Simulation summary

metallic silver (Ag) (#225) by DFT-PBEsol -> bulk modulus 120 GPa [lab value: bulk modulus = 103.6 GPa (single crystal, from (C11+2C12)/3, ultrasonic)]
TaIrRh2 (#123) by DFT-PBEsol -> bulk modulus 315 GPa
LiMg2Ag3 (#164) by DFT (LDA) -> bulk modulus 74 GPa
K2HAsO4 (#4) by DFT-r2SCAN -> bulk modulus 34 GPa
ScVB4 (#191) by DFT-r2SCAN -> bulk modulus 240 GPa
ZrPdAuIn (F-43m) by DFT-r2SCAN -> bulk modulus 146 GPa
LiCu3Br3Cl (#160) by r²SCAN+rVV10 -> bulk modulus 43 GPa
ScCo2Si2 (#139) by DFT-PBEsol -> bulk modulus 172 GPa
orthorhombic trichromium dicarbide by DFT-PBE -> bulk modulus 322 GPa [lab value: bulk modulus = 292 GPa (powder, synchrotron XRD in a diamond anvil cell to 44.5 GPa)]
LaYbAl4 (#216) by DFT-r2SCAN -> bulk modulus 69 GPa
LiYS2 (R-3m) by DFT-PBEsol -> bulk modulus 53 GPa
rock-salt NaCl (#225) by DFT (LDA) -> bulk modulus 33 GPa [lab value: bulk modulus = 24 GPa (NaCl structure, 298 K, adiabatic)]
zinc-blende ZnS (#216), +2.4% isotropic strain within the (001) plane by DFT-PBEsol -> bulk modulus 74 GPa [lab value: unstrained ZnS (zincblende, F-43m): bulk modulus = 76.9 GPa (experimental value quoted from literature)]
GeSiC2 (P-4m2) by PET-OMAD-S (machine-learned potential) -> bulk modulus 195 GPa
ScNiPt6 (#225) by DFT-r2SCAN -> bulk modulus 230 GPa
magnesium monoxide (MgO) (#225), external pressure of 9 GPa by DFT-PBEsol -> bulk modulus 194 GPa [lab value: MgO (Fm-3m) at ambient pressure: bulk modulus = 162.2 GPa (298 K, isothermal)]